| compound | symmetry | system | lab value | theory | remark | result |
|---|---|---|---|---|---|---|
| Cs4PbO3 | P2_1, no. 4 | - | - | r²SCAN+rVV10 | - | volumetric mass density 5.73 g/cm3; signed distance to the hull of all other phases (positive above) 26 meV/atom; cohesive energy (E_coh) 3.20 eV atom⁻¹ |
| LiAsSe2 | Cc, no. 9 | - | band gap 1.11 eV (powder) | hybrid DFT (HSE06) | - | calculated E_gap 1.12 eV |
| tantalum oxide phosphate | P2_1/c, no. 14 | - | volume 14.08 Å³/atom (diffraction) | DFT (r2SCAN) | - | volume per atom 12.7 Å³ per atom |
| BaCuGe | P6_3/mmc, no. 194 | - | - | DFT (PBEsol) | - | phonon-limited electrical resistivity at 300 K in the lowest-resistivity direction 26.19 μΩ cm; ratio of the resistivity along the least conductive direction to that along the most conductive 4.35; phonon-limited electrical resistivity at 77 K from the Ziman formula 6.97 μΩ cm; phonon-limited TCR at 300 K 0.35 % per K; Drude relaxation time at 300 K 7.1 fs; plasma frequency (PBEsol) 4.41 eV |
| ordered Si0.5Sn0.5 | P-6m2, no. 187 | - | - | GW (G₀W₀@PBE) | doubtful: the step to a band edge, which was taken from another method's bands, may not hold here | calculated E_gap 0.49 eV |
| 2H-silver gallate | - | - | AgGaO2 (Pna21): volume 13.59 Å³/atom (293 K, diffraction) | DFT (PBEsol) | - | volume per atom 11.9 Å³ per atom |
| ThSi2-type barium digermanide | I4_1/amd, no. 141 | - | - | DFT (r2SCAN) | - | formation energy from the elements -0.58 eV atom⁻¹ |
| cubic antiperovskite Sr3NSb | - | fixed Sr3NBi cell | unstrained Sr3NSb (Pm-3m): band gap 1.15 eV (powder, diffuse reflectance) | HSE06@PBE | - | calculated lowest direct bandgap 1.201 eV |
| PrAlO3 | R-3c | - | - | a learned potential, quasi-harmonic to first order, on a structure that the potential relaxed and DFT didn't | - | MLIP-predicted c-axis CTE at 300 K 12.2 10⁻⁶/K |
| ZrTaN3 | Pnma, no. 62 | - | - | DFT (r2SCAN) | - | formation energy from the elements -1.50 eV atom⁻¹ |
| ZrRuSn | P-62m, no. 189 | element: Sn | - | PBEsol, harmonic | - | Sn RMS thermal displacement per Cartesian direction at 298 K from PBEsol 0.071 Å |
| stannous sulfide | P4/nmm, no. 129 | - | - | r²SCAN+rVV10 | - | lowest optical phonon frequency at Γ -78 cm⁻¹; max. Gamma-point phonon frequency (incl. LO/TO splitting) 296 cm⁻¹ |
| Cd3Po2S | Imm2 | - | - | DFT (r2SCAN) | - | volume per atom 33.5 Å³ per atom |
| WNbC2 | Pmm2, no. 25 | - | - | DFT (r2SCAN) | - | DOS near EF (about ±0.2 eV) 0.596 states/eV per atom; average electron speed at the Fermi level 3.693 10⁵ m/s; free-carrier plasma energy averaged over all directions 4.984 eV; product of resistivity and electron mean free path, averaged over directions 8.875 10⁻¹⁶ Ω m² |
| Ba2SrPt | P3m1, no. 156 | - | - | DFT (r2SCAN) | - | volumetric mass density 4.81 g/cm3; cohesive energy (E_coh) 3.39 eV atom⁻¹; total DOS at the Fermi energy 0.65 per eV per atom |
| Co7Mn2Se8 | I-4m2, no. 119 | - | - | DFT (r2SCAN) | - | volume per atom 20.6 Å³ per atom |
| cubic K3Bi | Fm-3m | at 1.5 GPa | - | HSE06@PBE | - | calculated E_gap 1.08 eV |
| BaAu2 | Fm-3m, no. 225 | - | BaAu2 (P6/mmm): volume 27.44 Å³/atom (diffraction) | r²SCAN+rVV10 | - | volume per atom 34.6 Å³ per atom |
| H\|Si2\|H at +3% strain with 17×10¹² holes per cm² | - | - | - | DFT (r2SCAN) | - | Stark shift ΔEg -6 meV; gate voltage Vg -2.02 V; capacitance-equivalent SiO₂ thickness 1.71 nm |
| gallium(III) antimonide | - | nanosheet, 180°-twisted bilayer, Sb-on-Sb stacking | - | DFT-LDA | - | DOS near EF (about ±0.2 eV) 0.399 states/eV per atom; interlayer binding energy Eb of the two sheets 0.238 J/m^2 |
| K3BrCl2 | I4/mmm, no. 139 | - | - | r²SCAN+rVV10 | - | volumetric mass density 2.33 g/cm3; signed distance to the hull of all other phases (positive above) 7 meV/atom; cohesive energy (E_coh) 3.32 eV atom⁻¹ |
| BaLaCu2Sb2 | P-6m2, no. 187 | - | - | DFT (r2SCAN) | - | volume per atom 27.0 Å³ per atom |
| rubidium tetrabromoaurate(III) | C2/c, no. 15 | - | RbAuBr4 (phase not stated): density 4.92 g/cm³ (pycnometry) | DFT (PBE) | - | volumetric mass density 4.42 g/cm3; signed distance to the hull of all other phases (positive above) -41 meV/atom; cohesive energy (E_coh) 2.33 eV atom⁻¹ |
| Na4SnSe4 | P-421c | - | Na4SnSe4 (tetragonal): density 3.607 g/cm³ (single crystal, calculated from X-ray cell) | DFT (r2SCAN) | - | volumetric mass density 3.59 g/cm3; signed distance to the hull of all other phases (positive above) -30 meV/atom; cohesive energy (E_coh) 3.06 eV atom⁻¹ |